Simulation summary

crystal  symmetry  system  functional  result  experimental value
cubic niobium monoselenide (NbSe)  Pm3̄m  -  DFT-LDA  density of states within about 0.2 eV of the Fermi level 0.531 states/eV per atom  -
orthorhombic perovskite strontium hafnate  Pnma  ion: Cu, by: interstitial  the learned potential PET-MAD (on structures that it relaxed and DFT didn't)  migration barrier for interstitial Cu, by a learned potential 0.96 eV; migration barrier for interstitial Cu in all three directions, by a learned potential 1.45 eV  -
NaLaSnI3Br3  P3  -  r²SCAN with spin-orbit coupling  spin splitting at the valence edge in r2SCAN 7 meV; Rashba coefficient of the valence edge in r2SCAN 0.19 eV Å; share of the valence edge's spins on one axis in r2SCAN 50 %; spin splitting at the conduction edge in r2SCAN 292 meV; valley splitting of the valence edge in r2SCAN 0.000 meV  -
akimotoite (magnesium metasilicate)  R3̄  at p = 2.5 GPa  PBE+D3  volume 8.9 Å³ per atom  MgSiO3 (R-3) at ambient pressure: volume 8.75 Å³/atom (diffraction)